Calculated properties

Calculations on Na2UO4 (Cmmm) with hybrid DFT (HSE06) yield a B (HSE06) of 44 GPa, a shear modulus (HSE06) of 26 GPa and a HSE06 Young's modulus of 66 GPa.
Calculations on CrVO4-type InPO4 (Cmcm) with hybrid DFT (HSE06) yield a B (HSE06) of 99 GPa, a shear modulus (HSE06) of 57 GPa and a HSE06 Young's modulus of 144 GPa. Experimentally, InPO4 (Cmcm) has a bulk modulus of 97 GPa (powder, synchrotron XRD in a diamond anvil cell).
With hybrid DFT (HSE06), we obtain for BaSrSnO4 (P4/nmm) a B (HSE06) of 116 GPa, a shear modulus (HSE06) of 63 GPa and a HSE06 Young's modulus of 160 GPa.
With hybrid DFT (HSE06), we obtain for KBa2IO6 (Fm-3m) a B (HSE06) of 80 GPa, a shear modulus (HSE06) of 32 GPa and a HSE06 Young's modulus of 84 GPa.
With hybrid DFT (HSE06), we obtain for ilmenite-type LiAsO3 a B (HSE06) of 99 GPa, a shear modulus (HSE06) of 48 GPa and a HSE06 Young's modulus of 124 GPa.
Calculations on HgUO4 (Cmmm) with hybrid DFT (HSE06) yield a B (HSE06) of 56 GPa, a shear modulus (HSE06) of 26 GPa and a HSE06 Young's modulus of 69 GPa.